crystal  space group  method  remark  ΔH$_{f}$ [eV/atom]  experiment
TiNi2Ge2  I4/mmm  r²SCAN  -  -0.4  -
Hg2Cd2SeTe3  P3m1  GGA-PBEsol  -  -0.3  -
intermetallic VRh$_{3}$  P6$_{3}$/mmc  HSE06  doubtful: it includes the strain energy of another functional's geometry  -0.5  -
sodium manganese nitride (Na$_{4}$MnN$_{3}$)  C2/c  r²SCAN  -  -0.3  -
Cs$_{4}$Au$_{2}$AsSb  Amm2  PET-OMat-S (machine-learned potential)  -  -0.5  -
half-Heusler ZrNiSn  F-43m  LAK  -  -0.6  -
intermetallic AgAuZn$_{2}$  P4/mmm  r²SCAN  -  -0.1  -
barium erbium gallium oxide (Ba$_{6}$Er$_{2}$Ga$_{4}$O$_{15}$)  P2/c  r²SCAN  -  -2.9  -
PSeCl  P3m1  PET-OMat-S+D3(BJ) (machine-learned potential)  -  -0.3  -
lanthanum cerium promethium nitride (LaCe$_{3}$Pm$_{2}$N$_{6}$)  C2/m  r²SCAN  -  -1.7  -
intermetallic Ca$_{6}$RhAg$_{2}$  P$\bar{6}$2m  r²SCAN  -  -0.3  -
lanthanum palladium aluminum germanide (La$_{2}$Pd$_{4}$AlGe$_{3}$)  P$\bar{4}$m2  r²SCAN  -  -0.9  -
MnSbO(BO$_{3}$)  Pnma  r2SCAN+U  -  -2.1  -
intermetallic RhIrGa$_{2}$  P4/mmm  r²SCAN  -  -0.6  -
Heusler Co$_{2}$MnSn  -  r2SCAN, corrected for spin-orbit coupling  -  -0.1  formation enthalpy = -62.41 kJ/mol (powder, 298 K, high-temperature direct synthesis calorimetry)
BaGeSb  P$\bar{6}$m2  r2SCAN+rVV10  -  -0.7  -